We ran r²SCAN+rVV10 on Rb<sub>7</sub>TeCl<sub>5</sub> [Cmcm, no. 63] and found that its energy above the hull (EAH) is 33 meV/atom, its cohesive energy is 3.14 eV/atom, its D<sub>calc</sub> is 3.03 g/cm3 and its E<sub>form</sub> (SOC) is -1.997 eV/atom.
We ran HSE06 on Zn2Si2PSb2As [C2] and found that its calculated bandgap is 1.10 eV.
We ran r²SCAN+rVV10 on PuCe<sub>2</sub>Cs<sub>3</sub>Se<sub>6</sub> [C2/m, no. 12] and found that its cell volume per atom is 34.5 Å^3/atom.
When ScNiTiSi2 [C2/m] is calculated with PBEsol, the E<sub>form</sub> is -0.88 eV/atom.
When valence-band holes in La<sub>3</sub>SbS<sub>6</sub> [Cmc2<sub>1</sub>, no. 36] is calculated with HSE06+SOC, the Seebeck coefficient at 300 K and a carrier concentration of 1e+18 cm⁻³ is 677 μV/K, the Seebeck coefficient at 300 K and a carrier concentration of 1e+19 cm⁻³ is 479 μV/K, the Seebeck coefficient at 300 K and a carrier concentration of 1e+20 cm⁻³ is 281 μV/K and the Seebeck coefficient at 300 K and a carrier concentration of 1e+21 cm⁻³ is 84 μV/K.
When La2CoGaC [P4/mmm] is calculated with r²SCAN, the unscreened plasma energy of the conduction electrons is 2.61 eV, the minimum unscreened plasma energy over polarizations is 2.41 eV, the lowest-energy plasmon is 13.17 eV, the plasmonic figure of merit −ε′/ε″ at 633 nm is 0.45, the solar-weighted absorptance of an optically thick sample is 40 % and the visible light transmittance of a 10 nm film is 31 %.
When double perovskite WNiCa<sub>2</sub>O<sub>6</sub>(1 0 -1) (outermost layer O, subsurface O) is calculated with r²SCAN+U, the E − E<sub>VBM</sub> of occupied surface states is 0.38 eV, the unoccupied surface-state depth (E<sub>c</sub> − E<sub>ss</sub>) is 0.47 eV and the isotropic part of the surface stress tensor (positive for tension) is 0.1 N/m.
We ran r²SCAN on SrMg3Ir [P4/nmm] and found that its cell volume per atom is 25.8 Å^3/atom.
When CuBa<sub>3</sub>Sb<sub>2</sub>O<sub>9</sub> [C2/m, no. 12] is calculated with r²SCAN, the separation of the two highest valence bands in the VBM spin channel is 0.45 eV.
We ran r²SCAN on SnHfO<sub>4</sub> [Pmn2<sub>1</sub>, no. 31] and found that its r2SCAN phonon thermal conductivity in the a direction at 300 K from Boltzmann transport theory is 32.36 W/(m K), its lattice thermal cond. κ<sub>latt</sub> ∥ b (T = 300 K, r2SCAN, Boltzmann eq.) is 16.38 W/(m K), its κ<sub>L</sub> along c at 300 K (r2SCAN-BTE) is 18.23 W/(m K), its phonon mean free path at 50% cumulative lattice thermal conductivity at 300 K (BTE, r2SCAN) is 72.8 nm, its isotropic average of the lattice thermal conductivity tensor at 300 K without isotopic disorder (phonon Boltzmann equation, r2SCAN meta-GGA) is 22.75 W/(m K) and its four-phonon contribution to the total scattering rate of heat-carrying phonons at 300 K (BTE, r2SCAN) is 3.9 %.
When BaLaCuS3 [Cmcm] is calculated with r²SCAN+rVV10, the E<sub>form</sub> is -2.00 eV/atom.
We ran r²SCAN+U on LiMnBO<sub>3</sub> (lithium manganese borate) [P-6, no. 174] and found that its EFG V<sub>zz</sub> (Li) is -0.059 ×10²¹ V/m², its asymmetry parameter η of the Li EFG tensor is 0.69, its abs(C<sub>Q</sub>) for Li is 0.057 MHz, its frequency of the uppermost Li NQR line is 0.031 MHz, its EFG V<sub>zz</sub> (Mn) is -2.14 ×10²¹ V/m² and its asymmetry parameter η of the Mn EFG tensor is 0.67.
We ran r²SCAN on GaMgBa [P4/nmm, no. 129] and found that its incompressibility is 27 GPa.
When Cs3TlCa2Cl9 [P-3m1] is calculated with r²SCAN+rVV10, the in-plane (ab) hole effective mass is 5.9 m_e and the m<sub>h</sub>* along c is 34 m_e.
When mobile electrons in SnTi<sub>4</sub>O<sub>10</sub> [P-1, no. 2] is calculated with r²SCAN+SOC, the Seebeck coefficient at 900 K and a carrier concentration of 1e+18 cm⁻³ is -774 μV/K, the Seebeck coefficient at 900 K and a carrier concentration of 1e+19 cm⁻³ is -576 μV/K, the Seebeck coefficient at 900 K and a carrier concentration of 1e+20 cm⁻³ is -379 μV/K and the Seebeck coefficient at 900 K and a carrier concentration of 1e+21 cm⁻³ is -193 μV/K.
When Y8AuIn3 [P63mc] is calculated with r²SCAN, the EFG V<sub>zz</sub> (In) is -4.95 ×10²¹ V/m², the asymmetry parameter η of the In EFG tensor is 0.79, the abs(C<sub>Q</sub>) for In is 92.5 MHz and the frequency of the uppermost In NQR line is 14.6 MHz.
When Sn<sub>2</sub>Ba [I4<sub>1</sub>/amd, no. 141] is calculated with r²SCAN, the reflectivity for light of wavelength 450 nm is 41 %, the reflectivity for light of wavelength 550 nm is 39 %, the reflectivity for light of wavelength 633 nm is 39 % and the reflectivity for light of wavelength 650 nm is 42 %.
We ran MS2 on GaP (gallium phosphide) and found that its cell volume per atom is 20.3 Å^3/atom. As measured, it has a volume of 20.24 Å³/atom (diffraction).
We ran r²SCAN+SOC on mobile electrons in BaGa<sub>2</sub>O<sub>4</sub> (barium gallate) [Ama2, no. 40] and found that its Seebeck coefficient at 900 K and a carrier concentration of 1e+18 cm⁻³ is -517 μV/K, its Seebeck coefficient at 900 K and a carrier concentration of 1e+19 cm⁻³ is -320 μV/K and its Seebeck coefficient at 900 K and a carrier concentration of 1e+20 cm⁻³ is -142 μV/K.
When ZrTi2Ag [P4/mmm] is calculated with HISS, the D(E) averaged from about 0.2 eV below to about 0.2 eV above E<sub>F</sub> is 0.686 states/eV per atom and the average band velocity magnitude at E<sub>F</sub> is 2.750 10⁵ m/s.
We ran HSE03 on InCuPdHf [F-43m, no. 216] and found that its C<sub>44</sub> is 79.28 GPa and its Poisson's ratio (Voigt–Reuss–Hill average) is 0.352.
When Sr3Mg2Bi4 [C2/m] is calculated with r²SCAN+rVV10, the C46 is 4.6 GPa.
When infinite-layer CuCaO<sub>2</sub> is calculated with PBEsol+D4, the minimum optical phonon frequency ω<sub>min</sub> at the Γ point (imaginary modes negative) is 124.3 cm⁻¹.
We ran r²SCAN+rVV10 on SbNS [P2<sub>1</sub>/c, no. 14] (remark: has imaginary modes; without LO-TO splitting) and found that its maximum zone-center phonon frequency (no LO-TO splitting) is 2397 cm⁻¹.